Computed values

Within HSE06, Na₂NbF₇ (sodium heptafluoroniobate) (C2/c) is found to have a theoretical band gap of 6.97 eV.

TaW (Cmme) was studied in r²SCAN+SOC, where its theoretical band gap equals 0.00 eV.

Sc₅Co₄Zn (P4/mmm) was studied in r2SCAN, where its theoretical band gap equals 0.00 eV.

double perovskite Ba₂ScTaO₆ (Fm3̄m) was studied in HSE06, where its theoretical band gap equals 4.68 eV. In the lab, it shows a band gap of 4.66 eV (powder, diffuse reflectance).

TiSnS₂ (R3̄m) was studied in r2SCAN, where its theoretical band gap equals 0.00 eV.

Within PBEsol, InAlBAs₃ (Pmn2₁) is found to have a theoretical band gap of 0.25 eV.

Within r²SCAN+rVV10, Sn₄Te₂SeS (P2/m) is found to have a theoretical band gap of 0.00 eV.

Within GW (G₀W₀@PBE), GeSiO₄ (C222₁) is found to have a theoretical band gap of 7.45 eV.

Co6Ge2C (P4/mmm) was studied in HSE06, where its theoretical band gap equals 0.00 eV.

EuUO₄ (R3̄m) was studied in HSE06, where its theoretical band gap equals 0.73 eV.

Within r2SCAN, CuBe4Al (F-43m) is found to have a theoretical band gap of 0.00 eV.

TaCo₂Ga (Fm3̄m) was studied in WC, where its theoretical band gap equals 0.00 eV.

C₉H₆IN (P2₁/c) was studied in r²SCAN+rVV10, where its theoretical band gap equals 2.52 eV.

BaSr2Ti2O7 (I4/mmm) was studied in HSE06, where its theoretical band gap equals 3.35 eV.

CuGePSe (R3m) (biaxial ε_∥ = +1.5%, (101̄0) plane) was studied in SCAN, where its theoretical band gap equals 0.00 eV.

Within BEEF-vdW, AgZr₆Al (P4/mmm) (with the lattice vectors of MgZr₆Al) is found to have a theoretical band gap of 0.00 eV.

Within PBEsol, TiSSe4O12 (P-1) is found to have a theoretical band gap of 1.62 eV.

HfSiO₄ (hafnium silicate) (I4₁/amd) (at 5 GPa) was studied in WC, where its theoretical band gap equals 5.37 eV. Measurements on HfSiO4 (amorphous) at ambient pressure find a band gap of 6.0 eV.

Within r2SCAN, Fe₅Pd (F4̄3m) is found to have a theoretical band gap of 0.00 eV.

Within HSE06, Ga3P2As (C222) is found to have a theoretical band gap of 2.03 eV.

Within HSE06, LiTlAl₂Br₈ (P3̄) is found to have a theoretical band gap of 5.52 eV.

Rb3PaSe4 (Cmmm) was studied in HSE06, where its theoretical band gap equals 2.20 eV.

Y₂GeCl₂ (P3̄m1) was studied in r²SCAN+rVV10, where its theoretical band gap equals 0.24 eV.

cassiterite (tin dioxide) (uniaxial strain ∥ [110]: -1.5%) was studied in LDA (VWN), where its theoretical band gap equals 0.97 eV. Experimentally, SnO2 (P42/mnm) has a band gap of 3.5 eV (n-type electrode).

K₂Pu₂ZrSe₆ (C2/m) was studied in HSE06, where its theoretical band gap equals 1.40 eV.

Within SG4, CaAuNiGe₂ (I4̄m2) is found to have a theoretical band gap of 0.00 eV.

Within HSE06, C₁₀H₁₀Br₂HgN₆O₂ (P1̄) is found to have a theoretical band gap of 3.16 eV.

Within r²SCAN+rVV10, BaAuN (C2/m) is found to have a theoretical band gap of 0.00 eV.

Within HSE06, Rb2Zn3SiP4 (C222) is found to have a theoretical band gap of 1.40 eV.

In2Sb4Te9 (Cm) was studied in HSE06+D3, where its theoretical band gap equals 0.40 eV.

Within HSE06, Na₂Ge₂O₅ (sodium digermanate) (C2/m) (with the lattice vectors of Na₂Ti₂O₅) is found to have a theoretical band gap of 2.47 eV.

Within HSE06, LiAlSiS4 (Pnma) is found to have a theoretical band gap of 2.89 eV.